Computed values

Within r²SCAN, monoclinic Cu$_{3}$(OH)$_{2}$F$_{4}$ (No. 14) is found to have a Cu root mean square displacement (1D RMSD) at 0 K of 0.043 Å, an O root mean square displacement (1D RMSD) at 0 K of 0.055 Å, a H root mean square displacement (1D RMSD) at 0 K of 0.125 Å and a F root mean square displacement (1D RMSD) at 0 K of 0.066 Å.
thortveitite-type dicalcium diarsenate (No. 12) was studied in r2SCAN+U ΔSCF, scaled to measurement (remark: in a strongly distorted host), where its estimated energy of the first Ce³⁺ 4f–5d absorption band equals 3.75 eV.
Within HSE06, orthorhombic Mo$_{3}$Ge$_{2}$Si$_{4}$ (No. 21) (remark: doubtful) is found to have a hole effective mass (harmonic mean over directions) of 0.479 m0.
orthorhombic LaYCo$_{2}$Si$_{4}$ (No. 38) was studied in r²SCAN, where its bare plasma frequency ω$_{pl}$ equals 3.07 eV, its √⟨v_F²⟩ equals 3.70 ×10⁵ m/s, its resistivity–mean free path product (ρλ) equals 21.0 ×10⁻¹⁶ Ω m², its smallest principal plasma frequency equals 1.94 eV, its largest intraband plasma frequency equals 3.84 eV and its figure of merit ρλ along the optimal transport axis equals 14.5 ×10⁻¹⁶ Ω m².
monoclinic SrP$_{2}$ (No. 14) was studied in r²SCAN, where its vibrational Helmholtz energy A$_{vib}$ at 50 K equals 37 meV atom⁻¹, its vibrational Helmholtz energy A$_{vib}$ at 100 K equals 33 meV atom⁻¹, its vibrational Helmholtz energy A$_{vib}$ at 200 K equals 15 meV atom⁻¹, its vibrational Helmholtz energy A$_{vib}$ at 298 K equals -14 meV atom⁻¹, its vibrational Helmholtz energy A$_{vib}$ at 600 K equals -142 meV atom⁻¹ and its vibrational Helmholtz energy A$_{vib}$ at 1000 K equals -371 meV atom⁻¹.
Within LMBJ, orthorhombic CuScO$_{2}$ (copper scandium oxide) (No. 33) (in the CuGaO$_{2}$ lattice) is found to have a computed minimum vertical band gap of 2.023 eV. Experimentally, unstrained CuScO2 (3-layer polytype, R-3m) has an optical gap of 3.88 eV (powder, UV-vis absorption spectra).
A B vacancy in orthorhombic Ba$_{4}$B$_{2}$ON$_{4}$ (No. 64) was studied in r2SCAN with HSE06 band edges, where its zero-phonon energy for electron capture at a centre of charge +2 equals 2.57 eV, its Franck-Condon shift d$_{FC}$ for capture of an electron by a center of charge +2 equals 0.92 eV, its average vibrational quantum for electron capture by a centre of charge +2 equals 128 meV, its classical energy barrier to non-radiative electron capture by the defect in charge state +2 equals 0.74 eV and its PL peak position for radiative electron capture by the +2 charge state equals 1.65 eV.
Within r2SCAN+U+rVV10, trigonal Cs$_{3}$AgCo$_{2}$Br$_{8}$ (No. 164) is found to have an average Bader volume of Cs of 39.8 Å3, an average Bader volume of Ag of 19.6 Å3, an average Bader volume of Co of 13.9 Å3 and an average Bader volume of Br of 40.3 Å3.
Within r²SCAN, Ag2Mg3F8 (C2/m) (at 300 K) is found to have a median group velocity v$_{g}$ of the heat carriers in the most thermally resistive direction of 1.4 km/s and a median relaxation time of heat-carrying phonons along the lowest-κ direction of 6.0 ps.
Cu5Au (P-62m) was studied in r²SCAN (remark: metallic, and in good metals electrons carry most of the heat), where its electron thermal conductivity k$_{e}$ at 300 K (WF law) equals 230 W m-1 K-1, its bulk/shear modulus ratio equals 3.71, its compressional wave velocity equals 4.37 km/s, its transverse acoustic velocity equals 1.95 km/s, its average sound velocity equals 2.20 km/s, its Θ$_{D}$ equals 281 K and its κ$_{min}$ equals 0.85 W m-1 K-1.
Within r2SCAN + spin-orbit coupling, electron carriers in trigonal Y$_{2}$CF$_{2}$ (No. 164) is found to have a 900 K Seebeck coefficient when doped to 1e+18 carriers per cubic centimeter of -685 μV K⁻¹, a 900 K Seebeck coefficient when doped to 1e+19 carriers per cubic centimeter of -490 μV K⁻¹, a 900 K Seebeck coefficient when doped to 1e+20 carriers per cubic centimeter of -295 μV K⁻¹ and a 900 K Seebeck coefficient when doped to 1e+21 carriers per cubic centimeter of -125 μV K⁻¹.
Within r2SCAN+rVV10, cubic ZrIn$_{31}$Sb$_{32}$ (No. 215) (remark: the magnetic order is undecided) is found to have a maximum magnetic moment on an individual atom of 0.50 μ_B, a volume magnetization μ$_{0M}$ of 0.00 T and a modulus of the electron spin polarization P(E$_{F}$) of 0.00 %.
Within r²SCAN, tetragonal Cu$_{4}$AlS$_{4}$ (No. 121) is found to have a volume of 17 Å3/atom.
Within r²SCAN, hexagonal Zr$_{9}$Re$_{4}$B (No. 194) is found to have a nearest-neighbour Zr–B distance of 2.58 Å, a d$_{NN}$(Re–Re) of 2.68 Å and a nearest-neighbour Zr–Re distance of 2.89 Å.
orthorhombic IrGa$_{2}$ (No. 63) was studied in r2SCAN + spin-orbit coupling (remark: The undoped crystal's own electrons and holes change the coefficient by 10 μV/K or more up to 10²¹ per cm³ at 300 K, up to 10²¹ at 600 K and up to 10²¹ at 900 K, and the second set's often at heavier doping and lower temperature too. Those values hang on the overlap, and on giving electrons and holes the same relaxation time. HSE06 gives these bands no gap), where its Seebeck tensor component S$_{aa}$ at 300 K without doping equals 0 μV K⁻¹, its Seebeck tensor component S$_{aa}$ at 600 K without doping equals 1 μV K⁻¹, its Seebeck tensor component S$_{aa}$ at 900 K without doping equals 3 μV K⁻¹, its intrinsic b-axis thermopower at 300 K equals 8 μV K⁻¹, its intrinsic b-axis thermopower at 600 K equals 16 μV K⁻¹ and its intrinsic b-axis thermopower at 900 K equals 20 μV K⁻¹.
Within r²SCAN, tetragonal La$_{2}$Rh$_{4}$PdSb$_{3}$ (No. 115) is found to have a La-site V$_{zz}$ of 5.11 ×10²¹ V/m², a (V$_{xx}$ − V$_{yy}$)/V$_{zz}$ at the La site of 0.23, a La NQCC (absolute value) of 25.4 MHz, a La NQR frequency ν$_{NQR}$ (highest line) of 5.42 MHz, a Pd-site V$_{zz}$ of 1.11 ×10²¹ V/m² and a (V$_{xx}$ − V$_{yy}$)/V$_{zz}$ at the Pd site of 0.00.
Within r²SCAN, K2Zn3ScF12 (R-3m) is found to have a magnetic moment per atom of 0.0 μB/atom.
Within HSE06 + spin-orbit coupling, electrons in K3PdH5 (P4/mbm) is found to have a (PF/τ)_max (300 K) of 13 ×10¹⁰ W/(m K² s), a (PF/τ)_max (600 K) of 29 ×10¹⁰ W/(m K² s) and a (PF/τ)_max (900 K) of 37 ×10¹⁰ W/(m K² s).
orthorhombic Nd$_{2}$ZrSe$_{5}$ (No. 62) was studied in r2SCAN shifted to the HSE06 gap, where its refractive index n along [100] at λ = 589 nm equals 3.46, its real part of the refractive index for E ∥ b at 589 nm equals 3.67 and its refractive index along the c axis at 589 nm equals 3.45.
O on P's site in CdSiAsP (I212121) was studied in r2SCAN with HSE06 band edges (remark: further charges may be stable), where its emission linewidth at 300 K for hole capture by the -1 charge state equals 0.46 eV.
Within r²SCAN, monoclinic Fe$_{6}$H (No. 12) is found to have a magnetic moment per atom of 2.3 μB/atom.
Within r²SCAN, monoclinic Ba$_{3}$Ir$_{2}$Ga$_{4}$ (No. 12) is found to have an electron occupation of the 5p subshell per barium atom of 5.9, a Ba 5p-band center vs. E$_{F}$ (occupied states) of -13.78 eV, an electron occupation of the 5d subshell per iridium atom of 8.2, an Ir 5d-band center vs. E$_{F}$ (occupied states) of -2.40 eV, an electron occupation of the 4s subshell per gallium atom of 1.4 and a Ga 4s-band center vs. E$_{F}$ (occupied states) of -6.10 eV.
Within r2SCAN+rVV10, monoclinic Ag$_{4}$Br$_{3}$Cl$_{2}$ (No. 15) is found to have a ⟨q$_{Bader}$⟩(Ag) of 0.61 e, a ⟨q$_{Bader}$⟩(Br) of -0.44 e and a ⟨q$_{Bader}$⟩(Cl) of -0.56 e.
Within r²SCAN, monoclinic AgSbS (No. 12) is found to have a lowest zone-center optical phonon frequency (negative if imaginary) of 25.12 cm-1.
monoclinic In$_{3}$Se$_{4}$ (No. 12) was studied in r2SCAN+rVV10, where its stiffness matrix element C$_{46}$ equals -2.2 GPa.
monoclinic TiSi$_{2}$O$_{6}$ (No. 15) was studied in r²SCAN, where its VB1–VB2 splitting equals 0.09 eV.
BaZnMnTe3 (Cmcm) was studied in r2SCAN+rVV10, where its Ba-site V$_{zz}$ equals 2.07 ×10²¹ V/m², its (V$_{xx}$ − V$_{yy}$)/V$_{zz}$ at the Ba site equals 0.82, its Ba NQCC (absolute value) equals 11.8 MHz, its Ba NQR frequency ν$_{NQR}$ (highest line) equals 6.54 MHz, its Zn-site V$_{zz}$ equals -1.91 ×10²¹ V/m² and its (V$_{xx}$ − V$_{yy}$)/V$_{zz}$ at the Zn site equals 0.83.
Within r²SCAN, hexagonal Nb$_{2}$FeAl$_{3}$ (No. 194) is found to have a magnetic moment per atom of 0.0 μB/atom.
monoclinic BaLa$_{2}$IrO$_{6}$(O$_{2}$) (No. 10) was studied in r²SCAN, where its magnetic moment per atom equals 0.0 μB/atom.
antiperovskite tetramanganese nitride was studied in r²SCAN (remark: without LO-TO splitting), where its top zone-centre optical mode equals 599 cm-1.
Within r2SCAN+rVV10, orthorhombic Ag$_{2}$BiAlSe$_{4}$ (No. 31) is found to have an Al-site V$_{zz}$ of 0.87 ×10²¹ V/m², a (V$_{xx}$ − V$_{yy}$)/V$_{zz}$ at the Al site of 0.63, an Al NQCC (absolute value) of 3.07 MHz and an Al NQR frequency ν$_{NQR}$ (highest line) of 0.865 MHz.
Within r²SCAN, a neutral W vacancy in WO3 (P-421m) (32-atom cell, W-rich) is found to have an E$_{form}$ of 13.7 eV.